Computed values

We ran HSE06 on Ca3BaSbTe2Cl (space group Immm, orthorhombic) and found that its V/N is 34.7 Å³ per atom.

When Zn3Zr (space group Pmmn, orthorhombic) is calculated with r2SCAN, the formation enthalpy is -0.30 eV per atom.

We ran r2SCAN+rVV10 on amorphous Hf52Si48 oxynitride with 47% N (remark: a learned potential made the glass) and found that its mass density is 6.672 g/cm^3, its elastic modulus is 152.180 GPa, its mean coordination of the cations is 4.965, its average nearest-neighbor bond length is 1.963 Å and its energy of formation ΔEf is -2.373 eV per atom.

We ran r2SCAN+rVV10 on Cd2Fr2Te3 (space group C2/m, monoclinic) and found that its energy above the hull (EAH) is 56 meV atom⁻¹, its ρ is 5.96 g/cm^3 and its formation energy with SOC is -0.859 eV per atom.

We ran r2SCAN+rVV10 on InBi4 (space group C2/m) and found that its formation enthalpy is 0.09 eV per atom.

We ran r2SCAN on Al2Ag9Ca3 (space group Immm, orthorhombic) and found that its intraband plasma frequency is 4.54 eV, its rms band velocity at the Fermi level is 6.77 ×10⁵ m/s, its ρ·λ is 17.5 ×10⁻¹⁶ Ω m², its smallest intraband plasma frequency is 3.78 eV, its Drude plasma energy (maximum over directions) is 5.69 eV and its ρλ product along the best axis is 11.5 ×10⁻¹⁶ Ω m².

We ran HSE06 on silicon phosphide (space group C2/m, monoclinic) and found that its calculated band-gap energy is 0.87 eV. Experimentally, SiP (Cmc21) has a band gap of 1.71 eV.

When ordered Cd0.2Zn0.8Te (space group P3m1, trigonal) is calculated with HSE06 with spin–orbit coupling, the ratio of electrical conductivity to relaxation time at 900 K without doping is 0.00013 ×10¹⁸ per Ω m s.

We ran r2SCAN on CoTaTi (space group Fmmm, orthorhombic) and found that its bulk modulus B is 181 GPa.

When C22H20Ag2F6N4O6S2 (space group P-1) is calculated with r2SCAN+rVV10, the V/N is 10.1 Å³ per atom.

We ran r2SCAN on GaInTi4C2 (space group P-6m2, hexagonal) and found that its formation enthalpy is -0.82 eV per atom.

We ran PBEsol on ZrHf2N (space group Cmmm, orthorhombic) (+2.4% [010] uniaxial strain, lateral dimensions fixed) and found that its lowest optical phonon frequency at Γ (imaginary shown as negative) is 114.3 cm-1.

We ran GFN1-xTB (tight binding) on InGa2AlP4 (space group P-42m) (+1% biaxial strain in the (001) plane, other dimensions held) and found that its E_strain is 2.214 meV atom⁻¹ and its average in-plane stress (tensile positive) is 1.512 GPa.

We ran r2SCAN on Al4MgLa (space group F-43m, cubic) and found that its calculated band-gap energy is 0.00 eV.

When Sr2LaTaO6 (space group C2/m) is calculated with optB88-vdW, the effective mass of electrons is 0.79 m0.

We ran r2SCAN+rVV10 on (ZrO2)0.57(MgO)0.43 glass (remark: a learned potential made the glass) and found that its amorphous limit of thermal conductivity (Cahill–Pohl) at room temperature is 1.1 W/mK, its Cahill–Pohl κ_min(T → ∞) is 1.3 W/mK, its compressional wave velocity is 6.17 km/s and its vT is 3.27 km/s.

We ran r2SCAN on SnPt4Sc5 (space group P4/mmm, tetragonal) and found that its Im ε_inter at ħω = 3 eV is 6.4 and its Im ε_inter at ħω = 5 eV is 16.

When AuGeP (space group R3m, rhombohedral) is calculated with r2SCAN+rVV10, the elastic shear modulus is 37 GPa and the Young's modulus E is 97 GPa.

When Ir incorporated on the Mg sublattice in antifluorite magnesium germanide (1 out of 32) is calculated with HSE06 (remark: doubtful: a hybrid seldom loses a moment, so this one has probably kept a false state from its start), the calculated largest energy gap near the Fermi level is 0.344 eV, the calculated energy gap between occupied and unoccupied states is 0.000 eV, the total magnetic moment per cell is 0.000 Bohr magnetons and the maximum spin magnetic moment on a single atom is 0.000 Bohr magnetons. In the lab, undoped Mg2Ge (Fm-3m) shows a band gap of 0.57 eV (optical indirect gap).

When Ni2CuAl2 (space group C2/c) is calculated with r2SCAN, the minimum copper–aluminum bond distance d_min is 2.47 Å and the NN Ni–Ni separation is 2.48 Å.

When Sc2IrZn (space group P4/mmm) is calculated with r2SCAN, the V/N is 17.3 Å³ per atom.

We ran r2SCAN on AgCu4U (space group F-43m, cubic) and found that its average QTAIM atomic volume of U is 19.7 Å³, its average QTAIM atomic volume of Cu is 13.3 Å³ and its average QTAIM atomic volume of Ag is 18.3 Å³.

We ran r2SCAN on Sr2NH (space group R-3m) (at 300 K) and found that its phonon thermal conductivity in the a direction inside one 100 nm grain is 6.1 W/mK, its lattice contribution to the thermal conductivity along b within one grain of size 100 nm is 6.1 W/mK and its intragrain lattice thermal conductivity along c for a grain size of 100 nm is 1.8 W/mK.

We ran r2SCAN+rVV10 on C14H8Br2 (space group P21) and found that its calculated band-gap energy is 2.97 eV.

We ran r2SCAN on Ta2ScO6 (space group P321, trigonal) and found that its maximum on-site magnetic moment is 0.21 Bohr magnetons, its magnetization is 0.11 T, its unsigned degree of spin polarisation at EF is 62 % and its energy gain of the FM state over the most stable alternative spin configuration is 5 meV per magnetic atom.

When PaTlLiCl6 (space group P-31c, trigonal) is calculated with r2SCAN+rVV10, the energy offset ΔE to the next same-spin valence band is 0.00 eV and the magnitude of the VBM offset between spin channels is 2.15 eV.

When HgAg2CsF8 (space group P-1, triclinic) is calculated with HSE06, the magnitude of the largest Ag magnetic moment within atomic spheres is 0.31 Bohr magnetons.

We ran r2SCAN on RuCa2SbO6 (space group P21/c, monoclinic) and found that its one-dimensional rms displacement of Ca atoms at 298 K is 0.079 Å, its one-dimensional rms displacement of Ru atoms at 298 K is 0.053 Å, its one-dimensional rms displacement of Sb atoms at 298 K is 0.054 Å and its one-dimensional rms displacement of O atoms at 298 K is 0.080 Å.

We ran r2SCAN+rVV10 on Ba4SbTe2 (space group I41/amd, tetragonal) and found that its ρλ along the worst axis is 235 ×10⁻¹⁶ Ω m² and its spin polarization of the current is 46 %.

We ran PET-OMAD-S (machine-learned potential) on germanium(IV) sulfide (space group Fdd2, orthorhombic) (+1.6% [010] uniaxial strain, lateral dimensions fixed) and found that its lowest optical phonon frequency at Γ (imaginary shown as negative) is 39.63 cm-1.

When a neutral Si-site vacancy in NiSc3Si3 (space group C2/m, monoclinic) (Wyckoff 4i, x = 0.38, y = 0, z = 0.92, silicon-rich growth) is calculated with r2SCAN, the formation energy before relaxation is 2.69 eV.

We ran r2SCAN with spin–orbit coupling on SnKSb (space group P63mc, hexagonal) (remark: The undoped crystal's own electrons and holes change the coefficient by 10 μV/K or more up to 10¹⁸ per cm³ at 600 K and up to 10¹⁹ at 900 K, and the second set's often at heavier doping and lower temperature too. Those values, of which some even have their sign reversed, hang on the gap, and on giving electrons and holes the same relaxation time. r2SCAN usually makes a gap too narrow. HSE06 gives these bands a gap of 0.64 eV) and found that its ratio of electrical conductivity to relaxation time at room temperature without doping is 0.00016 ×10¹⁸ per Ω m s, its ratio of electrical conductivity to relaxation time at 600 K without doping is 0.055 ×10¹⁸ per Ω m s and its ratio of electrical conductivity to relaxation time at 900 K without doping is 0.49 ×10¹⁸ per Ω m s.